DFT results

[PET-OMAD-S (machine-learned potential)] MnP-type nickel germanide: lowest q = 0 optical phonon frequency ν_opt (minus sign if imaginary) = 103.1 1/cm
[DFT-PBEsol] Al4SiC4 (P63mc), +1.5% biaxial strain in the (0001) plane, other dimensions held: lowest q = 0 optical phonon frequency ν_opt (minus sign if imaginary) = 80.53 1/cm
[DFT (LDA)] Sn2TiO6 (P-31m), at the lattice parameters of ZrSn2O6: lowest q = 0 optical phonon frequency ν_opt (minus sign if imaginary) = 91.82 1/cm, relative permittivity εr (electronic contribution, averaged over directions) = 6.163, long-wavelength index of refraction (isotropic average) = 2.483, birefringence Δn (ne − no) = 0.078
[Stillinger-Weber (force field)] CdHg3Te4 (I-42m), at 2 GPa: lowest q = 0 optical phonon frequency ν_opt (minus sign if imaginary) = 56.46 1/cm
[DFT-r2SCAN] aluminum selenide (Cc): lowest q = 0 optical phonon frequency ν_opt (minus sign if imaginary) = 56.32 1/cm, relative permittivity εr (electronic contribution, averaged over directions) = 5.348, long-wavelength index of refraction (isotropic average) = 2.312
[PET-OMat-S (machine-learned potential)] GaRhCa2N (P4/mmm): lowest q = 0 optical phonon frequency ν_opt (minus sign if imaginary) = 29.95 1/cm
[EAM (force field)] Cu2Ag3Ni2 (C2/m): lowest q = 0 optical phonon frequency ν_opt (minus sign if imaginary) = 88.73 1/cm
[DFT-HSE06] ZrNbSn (I4/mmm), +1% biaxial strain in the (110) plane: lowest q = 0 optical phonon frequency ν_opt (minus sign if imaginary) = 89.38 1/cm
[DFT-HSE06] Ga2Zn2TbSr (P-3m1): lowest q = 0 optical phonon frequency ν_opt (minus sign if imaginary) = 80.91 1/cm
[HISS+SOC] titanium monoselenide (P-6m2): lowest q = 0 optical phonon frequency ν_opt (minus sign if imaginary) = 267.9 1/cm
[GFN1-xTB (tight binding)] AlGa3PAs3 (P3m1), -2% biaxial strain parallel to (0001): lowest q = 0 optical phonon frequency ν_opt (minus sign if imaginary) = 39.42 1/cm
[DFT-PBEsol] wolframite-type MgMoO4 (P2/c), -2.4% biaxial strain in the (001) plane: lowest q = 0 optical phonon frequency ν_opt (minus sign if imaginary) = 112.0 1/cm, relative permittivity εr (electronic contribution, averaged over directions) = 5.000, long-wavelength index of refraction (isotropic average) = 2.236 [observed: unstrained MgMoO4 (C2/m): refractive index = 1.84 (powder, at 589 nm, greatest principal value, grain immersion in white light)]